Simulation summary

* tetragonal K2TeCl4I2 (I4/mmm): hybrid DFT (HSE06) onset of the high-absorption region (α ≥ 10/μm) 2.777 eV, R at 589 nm 16.79 %, n at 589 nm 2.389, 589 nm extinction coefficient 0.000, n at 193 nm 1.715, 193 nm extinction coefficient 0.845
* monoclinic Al2BaO4 (P2_1/m): hybrid DFT (HSE06) onset of the high-absorption region (α ≥ 10/μm) 6.473 eV, R at 589 nm 7.867 %, n at 589 nm 1.780, 589 nm extinction coefficient 0.000, n at 193 nm 2.096, 193 nm extinction coefficient 0.132 [lab value: Al2BaO4 (P63): refractive index 1.683 (at 589 nm)]
* rhombohedral SiCl3 (R-3), under 1 GPa pressure: r2SCAN+D3(BJ) onset of the high-absorption region (α ≥ 10/μm) 5.673 eV, R at 589 nm 8.404 %, n at 589 nm 1.817, 589 nm extinction coefficient 0.000, n at 193 nm 1.974, 193 nm extinction coefficient 0.449
* cubic CuSrBaSb (F-43m): hybrid DFT (HSE06) onset of the high-absorption region (α ≥ 10/μm) 0.945 eV, R at 589 nm 36.54 %, n at 589 nm 3.117, 589 nm extinction coefficient 1.643, n at 193 nm 0.849, 193 nm extinction coefficient 1.600
* Na2CdBr4 (Cmmm), -2.25% uniaxial strain along [001], other dimensions held: DFT (PBEsol) onset of the high-absorption region (α ≥ 10/μm) 4.205 eV, R at 589 nm 11.04 %, n at 589 nm 1.995, 589 nm extinction coefficient 0.000, n at 193 nm 2.458, 193 nm extinction coefficient 1.249
* monoclinic HgPb3SSe3 (Pm), with the lattice vectors of Cd3HgSSe3: DFT (r2SCAN) onset of the high-absorption region (α ≥ 10/μm) 1.634 eV, R at 589 nm 39.66 %, n at 589 nm 4.050, 589 nm extinction coefficient 1.159, n at 193 nm 1.143, 193 nm extinction coefficient 2.046
* trigonal Sn4TiS4Se6 (P3m1): rev-vdW-DF2 onset of the high-absorption region (α ≥ 10/μm) 1.430 eV, R at 589 nm 35.95 %, n at 589 nm 3.539, 589 nm extinction coefficient 1.224, n at 193 nm 1.315, 193 nm extinction coefficient 2.307
* coesite (SiO2), +1% equibiaxial strain in (100): GW (G0W0 from r2SCAN) onset of the high-absorption region (α ≥ 10/μm) 10.58 eV, R at 589 nm 4.051 %, n at 589 nm 1.504, 589 nm extinction coefficient 0.000, n at 193 nm 1.575, 193 nm extinction coefficient 0.000 [lab value: unstrained SiO2 (coesite, C2/c): refractive index 1.596 (single value)]
* orthorhombic Pt3Ti3GeSi2 (Imm2): HLE17 onset of the high-absorption region (α ≥ 10/μm) 1.551 eV, R at 589 nm 64.13 %, n at 589 nm 3.849, 589 nm extinction coefficient 4.406, n at 193 nm 1.462, 193 nm extinction coefficient 2.720
* hexagonal AlCuSe2 (P6_3/mmc): M06-2X onset of the high-absorption region (α ≥ 10/μm) 5.150 eV, R at 589 nm 15.74 %, n at 589 nm 2.315, 589 nm extinction coefficient 0.000, n at 193 nm 3.293, 193 nm extinction coefficient 1.001 [lab value: AlCuSe2 (chalcopyrite, I-42d): refractive index 2.6]
* tetragonal BiYO2F2 (P-4m2): DFT (r2SCAN) onset of the high-absorption region (α ≥ 10/μm) 4.278 eV, R at 589 nm 13.51 %, n at 589 nm 2.162, 589 nm extinction coefficient 0.000, n at 193 nm 2.269, 193 nm extinction coefficient 1.342
* triclinic WSBr4 (P-1): HSE06+D3(BJ) onset of the high-absorption region (α ≥ 10/μm) 2.343 eV, R at 589 nm 25.20 %, n at 589 nm 3.016, 589 nm extinction coefficient 0.025, n at 193 nm 1.780, 193 nm extinction coefficient 0.797
* orthorhombic HgZn5SiO8 (Immm): DFT (r2SCAN) onset of the high-absorption region (α ≥ 10/μm) 3.243 eV, R at 589 nm 14.91 %, n at 589 nm 2.257, 589 nm extinction coefficient 0.028, n at 193 nm 2.106, 193 nm extinction coefficient 0.721
* tetragonal Ta2LuYO8 (I-4): DFT (PBEsol) onset of the high-absorption region (α ≥ 10/μm) 4.700 eV, R at 589 nm 16.00 %, n at 589 nm 2.333, 589 nm extinction coefficient 0.000, n at 193 nm 2.656, 193 nm extinction coefficient 0.844
* trigonal CdPb5S3Te3 (P3m1): r2SCAN+rVV10 onset of the high-absorption region (α ≥ 10/μm) 1.482 eV, R at 589 nm 52.91 %, n at 589 nm 5.624, 589 nm extinction coefficient 1.975, n at 193 nm 1.200, 193 nm extinction coefficient 1.614
* tetragonal BaTiO3 (P4mm), +5.4% shear strain between [100] and [001]: DFT (PBEsol) onset of the high-absorption region (α ≥ 10/μm) 2.887 eV, R at 589 nm 22.02 %, n at 589 nm 2.768, 589 nm extinction coefficient 0.002, n at 193 nm 2.154, 193 nm extinction coefficient 0.752 [lab value: unstrained BaTiO3 (P4mm): refractive index 2.365 (at 546 nm)]
* tetragonal Al2IrCoBe8 (P-4m2), (1+1) SL: hybrid DFT (HSE06) onset of the high-absorption region (α ≥ 10/μm) 1.422 eV, R at 589 nm 45.25 %, n at 589 nm 4.760, 589 nm extinction coefficient 1.264, n at 193 nm 2.320, 193 nm extinction coefficient 2.529
* monoclinic ZnN4H8Cl2 (C2/m): hybrid DFT (HSE06) onset of the high-absorption region (α ≥ 10/μm) 6.800 eV, R at 589 nm 6.404 %, n at 589 nm 1.678, 589 nm extinction coefficient 0.000, n at 193 nm 2.016, 193 nm extinction coefficient 0.009
* La2Si2O7 (C2/m), at 10 GPa: evGW0@r2SCAN onset of the high-absorption region (α ≥ 10/μm) 8.254 eV, R at 589 nm 7.226 %, n at 589 nm 1.735, 589 nm extinction coefficient 0.000, n at 193 nm 1.919, 193 nm extinction coefficient 0.000 [lab value: La2Si2O7 (phase not stated) at ambient pressure: refractive index 1.762 (at 589 nm, greatest principal value)]
* pyrochlore Bi2Sn2O7 (Fd-3m), +2% uniaxial strain along [110]: hybrid DFT (HSE06) onset of the high-absorption region (α ≥ 10/μm) 4.665 eV, R at 589 nm 15.43 %, n at 589 nm 2.294, 589 nm extinction coefficient 0.000, n at 193 nm 2.686, 193 nm extinction coefficient 1.427
* tetragonal GaAlIr2Fe2Hf2 (P-4m2): hybrid DFT (HSE06) onset of the high-absorption region (α ≥ 10/μm) 1.456 eV, R at 589 nm 51.03 %, n at 589 nm 5.706, 589 nm extinction coefficient 1.282, n at 193 nm 2.178, 193 nm extinction coefficient 2.611
* 2H β-GaSe, +1% uniaxial deformation along [0001], cell otherwise fixed: HSE06+D3 onset of the high-absorption region (α ≥ 10/μm) 3.636 eV, R at 589 nm 21.61 %, n at 589 nm 2.738, 589 nm extinction coefficient 0.012, n at 193 nm 2.028, 193 nm extinction coefficient 2.086 [lab value: unstrained GaSe (phase not stated): refractive index 2.94 (at 589 nm)]
* tetragonal LiBSe2 (I-42d): DFT (r2SCAN) onset of the high-absorption region (α ≥ 10/μm) 4.168 eV, R at 589 nm 19.86 %, n at 589 nm 2.608, 589 nm extinction coefficient 0.000, n at 193 nm 2.547, 193 nm extinction coefficient 2.469
* SrB2O4 (Cccm), on the lattice of CaB2O4: r2SCAN-L onset of the high-absorption region (α ≥ 10/μm) 8.970 eV, R at 589 nm 7.308 %, n at 589 nm 1.741, 589 nm extinction coefficient 0.000, n at 193 nm 1.911, 193 nm extinction coefficient 0.055 [lab value: unstrained SrB2O4 (Pbcn): refractive index 1.66 (powder, at 589 nm, greatest principal value, grain immersion)]